DFT results

When CaFeO₆Si₂ (C2/c) is calculated with rev-vdW-DF2, the cell parameter a is 9.964 Å, the lattice parameter b is 8.871 Å, the length of lattice vector c is 5.200 Å and the angle between the a and c axes is 103.56 deg. Measurements on CaFeO6Si2 (C2/c) find a = 9.845, b = 9.029, c = 5.245 Å (single crystal, 298 K, single-crystal X-ray diffraction, on the paper's own axes).